Calculated properties

Task: estimate the r2SCAN+rVV10 result for cubic TiN(100) grown on monoclinic HfS3(001).
Answer: shortest interfacial contact distance 2.65 Å and interface dipole potential step ΔV -2.39 eV

Task: estimate the r²SCAN result for a random alloy of SrHf0.25Ru0.75O3 [I4/mcm] (remark: The cell didn't keep the structure that is given, since the atoms of one kind of site moved 0.23 Å together, so its values are those of a distorted form).
Answer: volume per atom 12.5 Å^3/atom

Task: estimate the r2SCAN+rVV10 result for RbTl2NpCl8 [P2/m, #10].
Answer: magnetic moment on the thallium atom -0.11 μB and magnetic moment on the neptunium atom 2.77 μB

Q: What does r²SCAN give for a (131) slab of LiLa4CuO8 [Cmmm, #65] (half a plane of O termination above 2 La)?
A: The isotropic part of the surface stress tensor (positive for tension) is -0.4 N/m.

Task: estimate the r²SCAN result for Y11Nb3O24 [P1, #1].
Answer: max. thickness-shear k² 6.4 %, largest thin-film piezoelectric coefficient e31,f 1.19 C/m² and highest piezoelectric harvester figure of merit 6.7 GPa

Task: estimate the r2SCAN+rVV10 with HSE06 band edges result for a vacancy on the tellurium sublattice in ordered Sn0.5Ge0.5Te [R3m, #160] (site 3a at 0 0 0.78) (remark: further charges may be stable).
Answer: (+1/0) defect level above the top of the valence band 0.05 eV and donor ionization energy (+1/0) 0.23 eV

Q: What does r2SCAN+rVV10 give for ordered PtTeS0.25Se0.75 [Cm, #8]?
A: The lowest optical phonon frequency at Γ (imaginary shown as negative) is 85.74 cm^-1.

Q: What does HSE06 give for Sc2FeTl4Sn2 [I4/mmm, #139] (remark: doubtful: it relaxed to a cell whose proportions differ from the given one's by over 8%)?
A: The volume per atom is 25.0 Å^3/atom.

Q: What does r²SCAN give for the (111) surface of Ca2Pt2Ge [Fdd2]?
A: The γ_surf is 0.99 J m-2.

Q: What does r2SCAN + SOC give for CoRh2Pt3 [P2_1/m, #11]?
A: The spin contribution to the magnetization is 0.65 T.

Task: estimate the r²SCAN result for Hf3Nb2Ga3 [P6_3/mcm, #193].
Answer: L* (CIELAB colour) 79, redness (a*) -3, CIELAB b* 5 and C* value in CIELAB color space 6

Task: estimate the r²SCAN result for ordered Hf0.5Ti0.5P [P-3m1, #164].
Answer: R(450 nm) 44 %, R(550 nm) 47 %, R(633 nm) 54 % and R(650 nm) 55 %

Q: What does HSE06 give for a (101) slab of SrSn2Se3 [Immm, #71] (half a plane of SrSe termination above SnSe, from the bulk band edges)?
A: The surface EA is 2.84 eV.

Task: estimate the r²SCAN result for HP2-SiS2 [P21/c].
Answer: volume per atom 22.8 Å^3/atom
When SiS2 (I-42d) is measured, the volume is 21.34 Å³/atom (diffraction).

Task: estimate the r2SCAN shifted to the HSE06 gap result for RbIrO4 [C2/c].
Answer: calculated absorption threshold measured from the band-gap energy 0.14 eV, direct absorption onset at α = 10 μm⁻¹ 3.08 eV, direct absorption coefficient at 589 nm 2.4 per μm and ideal solar cell efficiency for a 0.5 μm thick absorber with direct absorption only 16.8 %

Task: estimate the LDA result for La3AuGa2 [P4/mmm, #123] (-2.25% biaxial strain in the (001) plane).
Answer: density of states within about 0.2 eV of the Fermi energy 0.929 states/eV per atom, E_strained − E_unstrained 4.278 meV atom⁻¹ and direction-averaged in-plane stress σip (positive for tension) -0.701 GPa